[r²SCAN] rhombohedral Cs2Hg3CdF12 in R-3m: Hg 5d partial density of states at the Fermi level per eV per Hg atom = 0.45, Cd 4d partial density of states at the Fermi level per eV per Cd atom = 0.077, F 2p partial density of states at the Fermi level per eV per F atom = 0.23
[HSE] amorphous O63.64Zr18.18Al18.18, Co interstitial, arithmetic mean over sites (remark: this method failed its lab check; a learned potential made the glass): trap level E_t − E_v (+1/0) = 4.36 eV, trap depth E_c − E_t (+1/0) = 0.91 eV
[r²SCAN] Sc2CoAuGa4 in Amm2: absorptive part of the interband relative permittivity at 0.5 eV = 42, absorptive part of the interband relative permittivity at 0.75 eV = 26, absorptive part of the interband relative permittivity at 1 eV = 27, absorptive part of the interband relative permittivity at 1.25 eV = 27, absorptive part of the interband relative permittivity at 1.5 eV = 26, absorptive part of the interband relative permittivity at 2 eV = 22
[r²SCAN] MgZn3Sn2O8 in C2/m, neutral O vacancy (next to 1 Mg, 2 Sn and 1 Zn), 28-atom cell, from the pure elements: defect formation enthalpy ΔH_f = 4.8 eV
[r²SCAN] tetragonal YPt2ZnGa in I-4m2: absorptive part of the interband relative permittivity at 3 eV = 11, absorptive part of the interband relative permittivity at 5 eV = 6.1
[r²SCAN+rVV10] monoclinic Cu2AlTe3 in Cc: formation energy = -0.3 eV per atom
[r²SCAN+rVV10 with HSE06 band edges] triclinic Ba2YAlSe5 in P-1, Y vacancy defect, under the most favorable growth conditions for the defect: formation energy (charge +3, Fermi level at VBM) = 1.38 eV, formation energy (charge +1, Fermi level at VBM) = 1.27 eV, formation energy (charge 0, Fermi level at VBM) = 2.37 eV, formation energy (charge -1, Fermi level at VBM) = 3.17 eV, formation energy (charge -2, Fermi level at VBM) = 4.20 eV, formation energy (charge -3, Fermi level at VBM) = 5.78 eV
[PBEsol+D3(BJ)] SnPbSe4O12 in P-1: formation energy = -1.0 eV per atom
[r²SCAN] orthorhombic GeS2 in Fdd2: lattice parameter a = 11.30 Å, b lattice parameter = 22.69 Å, unit-cell edge length c = 7.793 Å, volumetric mass density = 2.726 g/cm³, average nearest-neighbor distance = 2.226 Å, shortest nearest-neighbor distance = 2.223 Å; vs measured: a = 11.66, b = 22.34, c = 6.86 Å (diffraction, on the paper's own axes), density 2.94 g/cm³ (orthorhombic, 287 K)
[r²SCAN] rhombohedral Nb2Fe3Zn in R-3m: principal EFG component V_zz at the Nb site = 0.81 ×10²¹ V/m², η_Q(Nb) = 0.00, magnitude of e²qQ/h at the Nb site = 6.25 MHz, highest-frequency Nb NQR line = 1.04 MHz, principal EFG component V_zz at the Fe site = -4.95 ×10²¹ V/m², η_Q(Fe) = 0.12
[HSE06 + SOC] cubic Y3InC in Pm-3m, electrons as charge carriers: (S²σ/τ)_max at T = 300 K = 3.5 ×10¹⁰ W/(m K² s), (S²σ/τ)_max at T = 600 K = 12 ×10¹⁰ W/(m K² s), (S²σ/τ)_max at T = 900 K = 24 ×10¹⁰ W/(m K² s)
[r²SCAN+D3(BJ)] monoclinic SiS2 in P2_1/c: formation energy = -0.8 eV per atom; vs measured: SiS2 (Ibam): formation enthalpy -250.6 kJ/mol (298 K)
[r²SCAN] YTi2Zn9 in R-3m: V/N = 16 Å³ per atom
[r²SCAN] trigonal Ca3ZnGe5O14 in P321 (remark: signs depend on the cell's orientation): r11^ion = 2.55 pm/V, r41^ion = -1.89 pm/V
[r²SCAN shifted to the HSE06 gap] triclinic BaLaCdNbO6 in P1: lowest photon energy with direct absorption coefficient α_dir ≥ 1 μm⁻¹ = 4.80 eV, calculated excess of the optical onset over the energy gap = 0.12 eV, lowest photon energy with direct absorption coefficient α_dir ≥ 10 μm⁻¹ = 5.27 eV, 589 nm absorption coefficient due to k-conserving transitions = 0.00 per μm, theoretical maximum power conversion efficiency of a 0.5 μm thick solar cell from direct absorption = 0.0 %
[r²SCAN] monoclinic Nb2Rh2SnGe in Pm: formation energy = -0.6 eV per atom